1. PuPdIn (space group P6$_{3}$/mmc, #194): r2SCAN main component V$_{zz}$ of the EFG tensor at Pd 4.70 ×10²¹ V/m², (V$_{xx}$ − V$_{yy}$)/V$_{zz}$ at the Pd site 0.10, magnitude of C$_{Q}$(Pd) 74.9 MHz, Pd NQR frequency ν$_{NQR}$ (highest line) 22.4 MHz, main component V$_{zz}$ of the EFG tensor at In 8.01 ×10²¹ V/m², (V$_{xx}$ − V$_{yy}$)/V$_{zz}$ at the In site 0.13
2. Li$_{3}$Mn$_{4}$PaO$_{12}$ (space group Im-3, #204): r2SCAN+U effective mass of electrons 1.00 m_0
3. BaNiGe3 (space group Cmcm): r2SCAN (ρλ)_max (worst transport axis) 27.3 ×10⁻¹⁶ Ω m²
4. Ba$_{2}$Au$_{4}$Ge$_{3}$Bi (space group P-4m2, #115): r2SCAN orbital-resolved DOS at E$_{F}$ for Ba 5d (eV⁻¹ per Ba atom) 0.42, orbital-resolved DOS at E$_{F}$ for Au 5d (eV⁻¹ per Au atom) 0.14, orbital-resolved DOS at E$_{F}$ for Ge 4s (eV⁻¹ per Ge atom) 0.061, orbital-resolved DOS at E$_{F}$ for Ge 4p (eV⁻¹ per Ge atom) 0.64, orbital-resolved DOS at E$_{F}$ for Bi 6s (eV⁻¹ per Bi atom) 0.055, orbital-resolved DOS at E$_{F}$ for Bi 6p (eV⁻¹ per Bi atom) 0.48
5. LaCu$_{2}$Zn (space group R-3m, #166): r2SCAN 400–700 nm absorption cross section per volume of a sphere in water in the small-particle limit 25 μm²/μm³, 700–1350 nm absorption cross section per volume of a sphere in water in the small-particle limit 4.7 μm²/μm³
6. NbWO$_{4}$ (space group Cmmm, #65): PBEsol heat of formation -2.29 eV/atom
7. Sr(NO$_{3}$)$_{2}$ (strontium nitrate) (space group Pa-3, #205), Li$_{Sr}$ defect, chemical potential limit: equilibrium with host decomposition phases: r2SCAN with HSE06 band edges (remark: further charges may be stable) formation energy E$_{f}$ of the defect with charge 0 for a Fermi level at the top of the valence band 2.96 eV, formation energy E$_{f}$ of the defect with charge -1 for a Fermi level at the top of the valence band 5.39 eV
8. Tb$_{3}$Si$_{2}$O$_{6}$Cl$_{5}$ (space group C2/m, #12): r2SCAN electron effective mass along b 0.67 m_0, electron effective mass along a 4.4 m_0, m$_{e}$* (⊥ ab) 14 m_0
9. CTiV (space group P3m1, #156), (3,3) superlattice: PBEsol mass per unit volume 5.267 g/cm^3, average nearest-neighbor distance ⟨d$_{NN}$⟩ 2.047 Å, cell parameter a 2.938 Å, c lattice constant 14.02 Å, average distance from V to its 3 nearest neighbors 2.020 Å, average distance from Ti to its 3 nearest neighbors 2.084 Å
10. BaIn2(P2O7)2 (space group C2/c): r2SCAN rms vibrational amplitude of Ba in the a direction at 298 K 0.085 Å, √⟨u_b²⟩ of Ba at 298 K 0.118 Å, square root of the c-axis mean-square displacement (MSD) of Ba at 298 K 0.199 Å, rms vibrational amplitude of In in the a direction at 298 K 0.072 Å, √⟨u_b²⟩ of In at 298 K 0.074 Å, square root of the c-axis mean-square displacement (MSD) of In at 298 K 0.076 Å
11. NiIn2S4 (space group C2/m): r2SCAN+rVV10 (remark: doubtful) reciprocal of the direction-averaged inverse hole effective mass 1.133 m_0
12. TiS (titanium monosulfide) (space group P-6m2, #187): r2SCAN cell parameter a 3.266 Å, c lattice constant 3.212 Å, mass per unit volume 4.474 g/cm^3, average nearest-neighbor distance ⟨d$_{NN}$⟩ 2.477 Å, average distance from Ti to its 6 nearest neighbors 2.477 Å; vs lab value: a = 3.287, c = 3.21 Å (powder); TiS (hexagonal, P63/mmc): density 4.46 g/cm³ (theoretical density)
13. ordered Mg$_{0.5}$Zn$_{0.5}$Se (space group Pmc2$_{1}$, #26), V$_{Zn}$ defect, at the chemical potential limit most favorable to the defect: r2SCAN+rVV10 with HSE06 band edges defect formation energy E^f for a mid-gap Fermi level 1.49 eV
14. MgZnTeSe (space group R3m, #160), H$_{i}$ defect: HSE06 ε(+1/-1) − E$_{v}$ 1.02 eV, E$_{c}$ − ε(+1/-1) 1.52 eV
15. AgSnO(AsO₄) (space group #15), substitutional Mn impurity at the Sn site: HSE06 (remark: further charges may be stable) ε(0/-1) − E$_{v}$ 0.70 eV, E$_{c}$ − ε(0/-1) 1.60 eV
16. SrCaMgSbAs (space group Cmc2$_{1}$, #36), 600 K: r2SCAN+rVV10 a-axis phonon thermal conductivity κ$_{ph}$ 1.4 W/m-K, lattice thermal conductivity along the b axis 0.98 W/m-K, c-axis phonon thermal conductivity k$_{ph}$ 1.1 W/m-K